At the r²SCAN+U level, FeCsO2 (space group Pnma, no. 62) shows a maximum atomic magnetic moment μ_max of 3.66 Bohr magnetons, a saturation magnetisation μ_0M_s of 0.00 T and a magnetic energy difference ΔE = E_other − EFM (lowest-energy other order) of -362.2 meV per magnetic atom. Experimentally, FeCsO2 (Pbca) has an ordered moment of 3.9 μB (for Fe, neutron powder diffraction).
According to r2SCAN, Fe3MnY4O12 (space group P2_1/c, no. 14) has a maximum atomic magnetic moment μ_max of 3.79 Bohr magnetons, a saturation magnetisation μ_0M_s of 0.00 T and a magnetic energy difference ΔE = E_other − EFM (lowest-energy other order) of -169 meV per magnetic atom.
According to r2SCAN, Co6Mn3Ge2Si (space group Immm, no. 71) has a maximum atomic magnetic moment μ_max of 3.16 Bohr magnetons, a saturation magnetisation μ_0M_s of 1.29 T, an absolute value of the spin polarization at EF of 92 % and a magnetic energy difference ΔE = E_other − EFM (lowest-energy other order) of 119 meV per magnetic atom.
At the r²SCAN+U level, Na2Ni3RuO8 (space group C2/m) (remark: the magnetic order is undecided) shows a maximum atomic magnetic moment μ_max of 1.41 Bohr magnetons, a saturation magnetisation μ_0M_s of 0.38 T, an absolute value of the spin polarization at EF of 66 % and a magnetic energy difference ΔE = E_other − EFM (lowest-energy other order) of 1 meV per magnetic atom.
According to PBEsol, Nb2Co8Ni13B6 (space group Fm-3m) has a maximum atomic magnetic moment μ_max of 0.51 Bohr magnetons, a saturation magnetisation μ_0M_s of 0.21 T, an absolute value of the spin polarization at EF of 20 % and a magnetic energy difference ΔE = E_other − EFM (lowest-energy other order) of 12 meV per magnetic atom.
At the PBE level, V2SnTi3S4 (space group P-6m2, no. 187) shows a maximum atomic magnetic moment μ_max of 1.25 Bohr magnetons, a saturation magnetisation μ_0M_s of 0.00 T, an absolute value of the spin polarization at EF of 0.0 % and a magnetic energy difference ΔE = E_other − EFM (lowest-energy other order) of -27 meV per magnetic atom.
At the r2SCAN level, V3Te2 (space group I4/mmm, no. 139) (remark: the magnetic order is undecided) shows a maximum atomic magnetic moment μ_max of 1.77 Bohr magnetons, a saturation magnetisation μ_0M_s of 0.18 T and an absolute value of the spin polarization at EF of 41 %.
At the r2SCAN level, Mo3O3Cl11 (space group Cm) (remark: the magnetic order is undecided) shows a maximum atomic magnetic moment μ_max of 0.27 Bohr magnetons, a saturation magnetisation μ_0M_s of 0.03 T, an absolute value of the spin polarization at EF of 100 % and a magnetic energy difference ΔE = E_other − EFM (lowest-energy other order) of 4 meV per magnetic atom.
At the r2SCAN level, BaFe2N3 (space group Cmc21) (remark: the magnetic order is undecided) shows a maximum atomic magnetic moment μ_max of 3.02 Bohr magnetons, a saturation magnetisation μ_0M_s of 0.14 T, an absolute value of the spin polarization at EF of 78 % and a magnetic energy difference ΔE = E_other − EFM (lowest-energy other order) of -440 meV per magnetic atom.
At the r2SCAN level, CdIr3Ba2 (space group R-3m, no. 166) shows a maximum atomic magnetic moment μ_max of 0.22 Bohr magnetons, a saturation magnetisation μ_0M_s of 0.00 T, an absolute value of the spin polarization at EF of 0.0 % and a magnetic energy difference ΔE = E_other − EFM (lowest-energy other order) of -1 meV per magnetic atom.
At the r2SCAN level, ordered Cs0.5Rb0.5FeO2 (space group I-4, no. 82) shows a maximum atomic magnetic moment μ_max of 3.49 Bohr magnetons, a saturation magnetisation μ_0M_s of 0.00 T and a magnetic energy difference ΔE = E_other − EFM (lowest-energy other order) of -478 meV per magnetic atom.
According to r2SCAN, ordered Hf1.5Ti0.5ReNi (space group P-4m2, no. 115) has a maximum atomic magnetic moment μ_max of 0.44 Bohr magnetons, a saturation magnetisation μ_0M_s of 0.10 T, an absolute value of the spin polarization at EF of 10 % and a magnetic energy difference ΔE = E_other − EFM (lowest-energy other order) of 5 meV per magnetic atom.
According to r²SCAN+U+rVV10, Rb2CoPtCl6 (space group P4/mmm) has a maximum atomic magnetic moment μ_max of 2.60 Bohr magnetons, a saturation magnetisation μ_0M_s of 0.00 T and a magnetic energy difference ΔE = E_other − EFM (lowest-energy other order) of -53 meV per magnetic atom.
According to r2SCAN, NbO (space group Fm-3m, no. 225) has a maximum atomic magnetic moment μ_max of 0.78 Bohr magnetons, a saturation magnetisation μ_0M_s of 0.00 T, an absolute value of the spin polarization at EF of 0.0 % and a magnetic energy difference ΔE = E_other − EFM (lowest-energy other order) of -47.6 meV per magnetic atom.
According to r2SCAN, A15 Ti3Ir (space group Pm-3n) has a maximum atomic magnetic moment μ_max of 0.34 Bohr magnetons, a saturation magnetisation μ_0M_s of 0.07 T, an absolute value of the spin polarization at EF of 1 % and a magnetic energy difference ΔE = E_other − EFM (lowest-energy other order) of -4 meV per magnetic atom.
At the r²SCAN+U level, Mn2As2O7 (space group C2) shows a maximum atomic magnetic moment μ_max of 4.25 Bohr magnetons, a saturation magnetisation μ_0M_s of 0.00 T and a magnetic energy difference ΔE = E_other − EFM (lowest-energy other order) of -5 meV per magnetic atom.
At the r²SCAN+U level, VRaN2F4 (space group I-4m2, no. 119) shows a maximum atomic magnetic moment μ_max of 1.86 Bohr magnetons, a saturation magnetisation μ_0M_s of 0.00 T and a magnetic energy difference ΔE = E_other − EFM (lowest-energy other order) of -74 meV per magnetic atom.
At the r2SCAN level, ordered Ba0.5Sr1.5NbMoO6 (space group R32, no. 155) shows a maximum atomic magnetic moment μ_max of 1.26 Bohr magnetons, a saturation magnetisation μ_0M_s of 0.00 T and a magnetic energy difference ΔE = E_other − EFM (lowest-energy other order) of -247 meV per magnetic atom.
According to r²SCAN+U, CoSr4O5 (space group P2_1/m, no. 11) has a maximum atomic magnetic moment μ_max of 2.44 Bohr magnetons, a saturation magnetisation μ_0M_s of 0.00 T and a magnetic energy difference ΔE = E_other − EFM (lowest-energy other order) of -41.2 meV per magnetic atom.
According to r²SCAN+U, RbAgCoF6 (space group P4/nmm) has a maximum atomic magnetic moment μ_max of 3.05 Bohr magnetons, a saturation magnetisation μ_0M_s of 0.00 T and a magnetic energy difference ΔE = E_other − EFM (lowest-energy other order) of -147 meV per magnetic atom.
According to r2SCAN, LuMg2Rh5Bi2 (space group R-3m) has a maximum atomic magnetic moment μ_max of 0.37 Bohr magnetons, a saturation magnetisation μ_0M_s of 0.11 T, an absolute value of the spin polarization at EF of 30 % and a magnetic energy difference ΔE = E_other − EFM (lowest-energy other order) of -0.1 meV per magnetic atom.
At the r2SCAN level, Mn3SbN (space group P-4m2, no. 115) shows a maximum atomic magnetic moment μ_max of 3.78 Bohr magnetons, a saturation magnetisation μ_0M_s of 0.00 T, an absolute value of the spin polarization at EF of 0.0 % and a magnetic energy difference ΔE = E_other − EFM (lowest-energy other order) of -338 meV per magnetic atom. When Mn3SbN (T1 tetragonal (c/a > 1), P4/mmm) is measured, the ordered moment is 0.3 μB (for Mn, Mn(III) site, neutron diffraction).
At the r²SCAN+U level, V3NF3 (space group P-4m2, no. 115) shows a maximum atomic magnetic moment μ_max of 2.20 Bohr magnetons, a saturation magnetisation μ_0M_s of 0.00 T and a magnetic energy difference ΔE = E_other − EFM (lowest-energy other order) of -239.4 meV per magnetic atom.
According to r2SCAN, pyroxene MnCaGe2O6 has a maximum atomic magnetic moment μ_max of 4.16 Bohr magnetons, a saturation magnetisation μ_0M_s of 0.00 T and a magnetic energy difference ΔE = E_other − EFM (lowest-energy other order) of -13 meV per magnetic atom. Experimentally, it has an ordered moment of 4.44 μB (for Mn, 1.4 K, neutron powder diffraction).